DFT results

C2 S1 Ti3 (P6_3/mmc, no. 194) by the RPA on formation and cohesion (on r2SCAN's orbitals) (remark: from hcp Ti) => compound formation energy from RPA total energies -1.22 eV atom⁻¹
AuBe5-type ZrNi5 (F-43m, no. 216) by the RPA on formation and cohesion (on r2SCAN's orbitals) (remark: from hcp Zr) => compound formation energy from RPA total energies -0.284 eV atom⁻¹; vs experimental value: formation enthalpy -209.9 kJ/mol (powder, calorimetry)
Cd1 La1 Tl1 (P6_3/mmc, no. 194) by the RPA on formation and cohesion (on r2SCAN's orbitals) => compound formation energy from RPA total energies -0.40 eV atom⁻¹
Co3 Fe2 (I4/mmm, no. 139) by the RPA on formation and cohesion (on r2SCAN's orbitals) (remark: from ferromagnetic hcp Co) => compound formation energy from RPA total energies -0.09 eV atom⁻¹
La4 O1 Zn2 (I4/mmm, no. 139) by the RPA on formation and cohesion (on r2SCAN's orbitals) => compound formation energy from RPA total energies -0.95 eV atom⁻¹